First-principles data

Crystal, Space group, System, Method, Remark, Result, experiment
KCa4(BO3)3, "Ama2, no. 40", "N_O center, 8c site (0.03, 0.4, 0.29)", r2SCAN with HSE06 band edges, -, zero phonon line (electron capture at charge 0) 3.96 eV; relaxation energy (electron capture at charge 0) 1.19 eV; mean phonon energy (electron capture at charge 0) 86 meV; lower bound on the Huang Rhys factor (electron capture at charge 0) 13.9; classical barrier to nonradiative capture (electron capture at charge 0) 1.60 eV; emission peak if radiative (electron capture at charge 0) 2.77 eV, -
Li3UF6, "P21/m, no. 11", -, r2SCAN+U, the magnetic order is undecided, largest atomic moment 2.60 μB; magnetisation 0.33 T; lead of parallel spins over the best other order 0.0 meV per magnetic atom, -
BaTiO3, "Amm2, no. 38", [001]–[010] shear strain: +2.25%, MGGAC, -, theoretical smallest direct gap 3.271 eV, "unstrained BaTiO3 (P4mm): smallest direct gap = 3.05 eV (298 K, optical absorption)"
Ag2HgSnTe2S2, "Fmm2, no. 42", hole transport, HSE06 + SOC, -, Seebeck coefficient at 300 K (doping 1e+18 per cm³) 490 μV/K; Seebeck coefficient at 300 K (doping 1e+19 per cm³) 305 μV/K; Seebeck coefficient at 300 K (doping 1e+20 per cm³) 171 μV/K; Seebeck coefficient at 300 K (doping 1e+21 per cm³) 52 μV/K, -
C8H4O6U, "C2/c, no. 15", -, r2SCAN+rVV10, -, elastic constant (C46) 2.1 GPa, -
CsSnSb, P63mc, -, HSE, -, theoretical least direct gap 0.64 eV; theoretical band gap with spin-orbit coupling 0.47 eV; theoretical least direct gap with spin-orbit coupling 0.52 eV, -
C8H2O4Cl4, P21/c, -, r2SCAN+rVV10, -, hole mass (along a) 1.9 m_e, -
Ca3Hf2NbN6, "C2/m, no. 12", -, r²SCAN, -, states at the Fermi level 0.17 per eV per atom, -
BTe, "P-3m1, no. 164", -, HSE06+D3, -, lowest optical phonon at the zone centre (negative if imaginary) 95.56 cm⁻¹, -
Ba2SrAl2Si2, "Immm, no. 71", -, r²SCAN, -, volume 30 Å³ per atom, -
PdHg, "P213, no. 198", -, "r2SCAN, harmonic", -, "lowest optical phonon at Γ (negative if imaginary) by r2SCAN 36 cm⁻¹; highest phonon at Γ without the LO shift by r2SCAN 155 cm⁻¹; lowest phonon among the waves that double the cell (negative if imaginary) by r2SCAN 19 cm⁻¹; most imaginary phonon (negative, or 0 if there is none) by r2SCAN 0 cm⁻¹; top of the phonon spectrum by r2SCAN 158 cm⁻¹; mean phonon frequency by r2SCAN 93 cm⁻¹", -
BaP4Te2, "Pnma, no. 62", 600 K, r2SCAN+rVV10, -, lattice thermal conductivity (a) 0.51 W/(m K); lattice thermal conductivity (b) 2.4 W/(m K); lattice thermal conductivity (c) 0.47 W/(m K), -
C8H10S4, "P21, no. 4", -, LDA, doubtful: it includes the strain energy of another functional's geometry, energy of formation -0.1 eV per atom, -
InGa7As8, F-43m, "Si on Ga's site, site 24g at 0.0 0.25 0.25", r2SCAN with HSE06 band edges, further charges may be stable, transition level below conduction band (+1/0) 0.00 eV, -
spinel CdCr2O4, -, -, revPBE+D3, without LO-TO splitting, top optical phonon 662 cm⁻¹, "highest zone-centre phonon = 647 cm⁻¹ (cubic spinel, single crystal, 290 K, Raman scattering)"
K3AlGa2Sb3H3, "Cm, no. 8", -, GGA-PBEsol, -, volume 25 Å³ per atom, -
Tl2Np3TeO12, P-1, -, r2SCAN+U, -, mean Bader charge (Tl) 0.82 e; mean Bader charge (Np) 2.80 e; mean Bader charge (Te) 3.46 e; mean Bader charge (O) -1.13 e, -
Ba2Zn5Al3, "P-4m2, no. 115", -, r²SCAN, -, mean Bader basin volume (Ba) 26.6 Å³; mean Bader basin volume (Zn) 21.2 Å³; mean Bader basin volume (Al) 21.9 Å³, -
Sr2Al2C2O, "R-3m, no. 166", -, r²SCAN, -, theoretical band gap 1.0 eV, -
Y2Zn3Al, "Imm2, no. 44", -, r²SCAN, -, resistivity times mean free path along worst axis 15.2 ×10⁻¹⁶ Ω m², -
Mg4ZnSe5, "R3m, no. 160", -, "a hybrid's calculation of manganese's light (HSE06 ΔSCF on r2SCAN+U's structure, scaled to measurement)", -, energy of Mn²⁺'s emission 2.201 eV, -
Ta7W, "P-4m2, no. 115", -, HSE, doubtful: it includes the strain energy of another functional's geometry, energy of formation 0.0 eV per atom, -
Ba3ScMn2O9, P-3m1, -, r²SCAN, -, net moment 0.0 μB per atom, -
HHgCl3, "P-1, no. 2", -, LDA, -, energy of formation -0.7 eV per atom, -